Simulation summary

Calculations on α-cesium antimony chloride (space group P3̄m1) with HSE06 yield a calculated minimum direct energy gap of 2.99 eV and a calculated fundamental gap including spin–orbit effects of 2.63 eV. As measured, it has an optical gap of 3.09 eV (powder). As measured, Cs3Sb2Cl9 (orthorhombic beta phase, Pnma) has an optical gap of 2.86 eV (UV-vis absorption).
Calculations on Ba₂BiO₃I (space group P2₁/m) with HSE06 yield a calculated minimum direct energy gap of 4.48 eV.